First-principles data

We ran QSGW with the vertex on KSnAs (P6₃mc, No. 186) and found that its band gap by QSGW with the vertex is 1.15 eV and its least direct gap by QSGW with the vertex is 1.18 eV. Experiment gives it an optical gap of 0.65 eV (from a Tauc plot for an indirect gap, at an unstated temperature, by diffuse reflectance).
When γ-indium(II) selenide is calculated with QSGW with the vertex, the band gap by QSGW with the vertex is 1.48 eV and the least direct gap by QSGW with the vertex is 1.48 eV. Measurements on it find a band gap of 1.25 eV (γ, single crystal, 298 K, PL peak energy, exfoliated multilayer flake about 20 nm thick, photoluminescence) and a smallest direct gap of 1.35 eV (rhombohedral).